We ran DFT (r2SCAN) on Mo<sub>3</sub>C<sub>2</sub> in R-3c and found that its formation energy is -0.07 eV per atom. In experiments on Mo3C2 (phase not stated), the formation enthalpy is -64 kJ/mol.
When In on Ga's site next to S on O's site in β-Ga2O3 in C2/m is calculated with DFT (r2SCAN) (remark: In_Ga–S_O(+4) may not be converged), the transition level above valence band (+4/+2) is 0.18 eV.
When TlTaSBr<sub>4</sub> in C2 is calculated with hybrid DFT (HSE06), the calculated band gap is 2.83 eV.
When zircon-type dysprosium orthoarsenate is calculated with r²SCAN shifted to the HSE06 gap, the refractive index at long wavelengths is 1.79, the electronic permittivity is 3.21, the refractive index at 589 nm is 1.81, the birefringence at long wavelengths is 0.090, the birefringence at 589 nm is 0.093 and the Abbe number is 58.
When C14H14MnN10 in P-1 is calculated with r²SCAN+rVV10, the elastic constant (C44) is 6.5 GPa, the elastic constant (C55) is 5.7 GPa, the elastic constant (C66) is 3.8 GPa, the elastic constant (C14) is 0.4 GPa, the elastic constant (C15) is 2.8 GPa and the elastic constant (C16) is -1.9 GPa.
We ran DFT (r2SCAN) on CrFeAs in F-43m and found that its log moment slope with log volume is 1.55 and its hydrostatic bulk modulus is 73.6 GPa.
When a BiITe/InSe van der Waals heterostructure is calculated with r²SCAN+rVV10 with HSE06 band edges, the electron barrier from the lower sheet into the upper is -0.564 eV.
When the (100) surface of Si<sub>2</sub>CGe in Fmm2 (5.2 Å thin film) is calculated with DFT (LDA), the surface ionization energy is 5.00 eV.
We ran PET-OMAD-S (machine-learned potential) on ZrNb<sub>2</sub>N in P4/nmm and found that its lowest optical phonon at the zone centre (negative if imaginary) is 73.10 cm⁻¹.
We ran HSE12s on zinc-blende gallium(III) nitride ((110) biaxial strain, ε = -1.2%) and found that its calculated band gap is 3.29 eV. Experiment gives unstrained GaN (F-43m) a band gap of 3.28 eV.
When Pt<sub>3</sub>SSe<sub>5</sub> in P3m1 is calculated with r²SCAN+D3(BJ), the volume is 20.6 Å³ per atom.
When holes in Ruddlesden-Popper Sr2TiO4 in I4/mmm is calculated with r²SCAN + spin-orbit coupling, the highest power factor over relaxation time (300 K) is 22 ×10¹⁰ W/(m K² s), the highest power factor over relaxation time (600 K) is 43 ×10¹⁰ W/(m K² s) and the highest power factor over relaxation time (900 K) is 52 ×10¹⁰ W/(m K² s).
We ran r²SCAN+rVV10 shifted to the HSE06 gap on ZnGaAlTe4 in I-4 and found that its calculated onset above band gap is 0.67 eV, its onset of direct absorption at 10 per μm is 2.82 eV, its direct absorption at 589 nm is 0.00 per μm and its efficiency of an ideal solar cell 0.5 μm thick by direct absorption is 7.8 %.
We ran hybrid DFT (HSE06) on the (11-20) surface of HfTaSi<sub>2</sub>C<sub>4</sub> in P3m1 (4.9 Å thin film) (remark: doubtful: it includes the strain energy of another functional's geometry) and found that its surface energy is 1.97 J/m².
We ran DFT (r2SCAN) on Ca2Ni4SnSb3 in P-4m2 and found that its interband ε2 (3 eV) is 8.7 and its interband ε2 (5 eV) is 7.1.
We ran TM on ordered TaW<sub>0.5</sub>Mo<sub>2.5</sub> in Fmmm and found that its volume is 16.1 Å³ per atom.